Task: estimate the r2SCAN+rVV10 result for AmNaFr2I6 (space group Fm-3m).
Answer: mean net atomic charge of Fr from Bader analysis 0.86 e, mean net atomic charge of Na from Bader analysis 0.86 e, mean net atomic charge of Am from Bader analysis 1.71 e and mean net atomic charge of I from Bader analysis -0.72 e

Q: What does r²SCAN give for Ru6LaCaB4 (space group Pmmm)?
A: The elastic modulus c11 is 369 GPa, the elastic modulus c12 is 141 GPa, the elastic modulus c13 is 143 GPa, the elastic modulus c22 is 345 GPa, the elastic modulus c23 is 165 GPa and the elastic modulus c33 is 336 GPa.

Q: What does r²SCAN give for beta-Sr2SiO4 (absolute temperature 600 K)?
A: The 50% thermal conductivity accumulation frequency is 56 cm^-1 and the 90% thermal conductivity accumulation frequency is 368 cm^-1.

Q: What does HSE06 give for InAuI4 (space group C2/c)?
A: The calculated band-gap energy is 2.76 eV.

Q: What does r²SCAN give for Ni3Co (space group Pmmn)?
A: The NN Ni–Ni separation is 2.44 Å and the closest Co–Ni contact distance is 2.45 Å.

Task: estimate the r²SCAN result for Pd2NbZr3 (space group P4/mmm).
Answer: real dielectric function ε1(633 nm) -9.6 and imaginary part of the relative permittivity at 633 nm 17

Q: What does r²SCAN give for Bi2AgCeLi2 (space group P-3m1)?
A: The in-plane (ab) electron effective mass is 0.42 m0 and the electron effective mass me* along the c direction is 0.62 m0.

Task: estimate the PBEsol result for AlZrSc2C (space group P4/mmm).
Answer: V/N 17.8 Å³ per atom

Q: What does r2SCAN with spin–orbit coupling give for ZrCu2Ba2S5 (space group C2/m) (remark: The undoped crystal's own electrons and holes change the coefficient by 10 μV/K or more up to 10¹⁹ per cm³ at 600 K and up to 10²⁰ at 900 K, and the second set's often at heavier doping and lower temperature too. Those values, of which some even have their sign reversed, hang on the gap, and on giving electrons and holes the same relaxation time. r2SCAN usually makes a gap too narrow. HSE06 gives these bands a gap of 0.95 eV)?
A: The conductivity-to-relaxation-time ratio (undoped, most conductive direction, 300 K) is 0.0051 ×10¹⁸ per Ω m s, the conductivity-to-relaxation-time ratio (undoped, most conductive direction, 600 K) is 0.37 ×10¹⁸ per Ω m s, the conductivity-to-relaxation-time ratio (undoped, most conductive direction, 900 K) is 2.1 ×10¹⁸ per Ω m s, the relaxation-time-normalized conductivity at room temperature (undoped, second-highest principal value) is 0.0021 ×10¹⁸ per Ω m s, the relaxation-time-normalized conductivity at 600 K (undoped, second-highest principal value) is 0.14 ×10¹⁸ per Ω m s and the relaxation-time-normalized conductivity at 900 K (undoped, second-highest principal value) is 0.69 ×10¹⁸ per Ω m s.

Q: What does MS-B86bl give for SnIr (space group Pm-3m) (remark: doubtful: it includes the strain energy of another functional's geometry)?
A: The E − E(Cmcm) is 323.3 meV per atom.

Q: What does r2SCAN+rVV10 give for Imma NiFe2O4 (100) [spinel (110)] deposited on Fd-3m Ge (110)?
A: The work of separation is 1.69 J m-2, the d_min (film–substrate) is 1.88 Å and the interface dipole barrier is 0.468 eV.

Task: estimate the r²SCAN result for Rb3CoC6N6 (space group P21/c).
Answer: elastic modulus c44 6.2 GPa, elastic modulus c55 9.3 GPa, elastic modulus c66 3.3 GPa, elastic modulus c15 -3.1 GPa, elastic modulus c25 1.6 GPa and elastic modulus c35 0.0 GPa

Q: What does r²SCAN give for Sc3CSe2 (space group C2/m)?
A: The ρλ figure of merit along the worst transport axis is 37.5 ×10⁻¹⁶ Ω m².

Task: estimate the r²SCAN result for In5Pd2Mg5 (space group C2/m).
Answer: Pd 4d projected DOS at the Fermi level (states/eV per Pd atom) 0.15, In 5s projected DOS at the Fermi level (states/eV per In atom) 0.098 and In 5p projected DOS at the Fermi level (states/eV per In atom) 0.50

Task: estimate the r²SCAN result for the (001) surface of NbRh (space group P4/mmm) (ending in half a plane of Rh over Nb).
Answer: γ_surf 2.70 J m-2

Q: What does r2SCAN, under hydrostatic pressure give for Hf2Ba3O7 (space group I4/mmm)?
A: The bulk modulus from hydrostatic compression is 134 GPa.

Q: What does r2SCAN+U give for W3Bi17O34 (space group P1)?
A: The elastic modulus c11 is 73.4 GPa, the elastic modulus c12 is 29.7 GPa, the elastic modulus c13 is 32.1 GPa, the elastic modulus c22 is 98.7 GPa, the elastic modulus c23 is 38.2 GPa and the elastic modulus c33 is 95.2 GPa.

Q: What does PBEsol give for ZrY2LaO (space group P4/mmm)?
A: The ρ(300 K) is 45.3 μΩ·cm.

Q: What does r2SCAN with spin–orbit coupling give for Ir5Rh2Mn (space group I4/mmm)?
A: The orbital moment μL of Mn for spins parallel to the c axis is 0.077 Bohr magnetons and the local orbital moment on Mn for spin quantisation along the a axis is 0.095 Bohr magnetons.

Q: What does r²SCAN give for Zr8Pd3Cu (space group P4/mmm)?
A: The L* is 83, the a* value is 1, the color parameter b* is 2 and the C* (CIELAB color) is 2.

Task: estimate the r²SCAN result for TiSc4O4Se4 (space group C2/m).
Answer: closest Ti–O contact distance 1.93 Å, closest Sc–O contact distance 2.06 Å, closest Ti–Se contact distance 2.57 Å and closest Sc–Se contact distance 2.90 Å

Task: estimate the PBEsol result for a PdTi5(110) slab (space group P4/mmm) (8.2 Å slab).
Answer: average DOS within approximately ±0.2 eV of the Fermi level 1.265 states/eV per atom

Task: estimate the r2SCAN+rVV10 result for BN (space group Fmm2) (shear strain of +3% between the [100] and [010] directions).
Answer: E_strained − E_unstrained 0.299 meV per atom and shear stress 0.359 GPa

Task: estimate the r2SCANh result for PX-phase TiPbO3 (remark: without LO-TO splitting).
Answer: highest Γ-point phonon frequency 857 cm^-1
As measured, TiPbO3 (tetragonal perovskite, P4mm) has a highest zone-centre phonon of 626.8 cm⁻¹ (ceramic, 300 K, unpolarised Raman).

Task: estimate the r2SCAN with HSE06 band edges result for C on N's site in ZnGaON (space group Pca21).
Answer: number of unpaired electrons in the +1 charge state 2, number of unpaired electrons in the 0 charge state 1 and number of unpaired electrons in the -1 charge state 0.00

Q: What does r²SCAN give for PdSi3As2 (space group P1)?
A: The elastic modulus c24 is -21.0 GPa, the elastic modulus c25 is -20.0 GPa, the elastic modulus c26 is 6.6 GPa, the elastic modulus c34 is 11.4 GPa, the elastic modulus c35 is 13.9 GPa and the elastic modulus c36 is -5.2 GPa.

Q: What does r²SCAN give for AlLaNa2S4 (space group I-42m)?
A: The formation energy from the elements is -1.66 eV atom⁻¹.

Q: What does HSE06 give for Ti4MnS8 (space group P-3m1)?
A: The calculated band-gap energy is 0.54 eV.

Q: What does r²SCAN give for ordered Zr0.5Ti1.5Ni (space group C2/m)?
A: The total magnetic moment per atom is 0.07 μB/atom.

Q: What does r2SCAN+rVV10 give for CuHTe (space group P-1)?
A: The bandwidth of hyperbolic dispersion is 2.21 eV and the mean imaginary dielectric constant ε₂ due to interband transitions at wavelengths of 800 to 2500 nm is 4.8.

Q: What does r2SCAN+rVV10 give for a CuRuSc2(110) slab (space group P4/mmm)?
A: The work function φ is 4.00 eV.

Q: What does r2SCAN+rVV10 with HSE06 band edges give for Se on the As site in As2Se3 (space group P-1) (Wyckoff 2i, at 0.39 0.69 0.67 in direct coordinates)?
A: The trap level Et − Ev (0/-) is 0.87 eV and the trap depth Ec − Et (0/-) is 1.03 eV.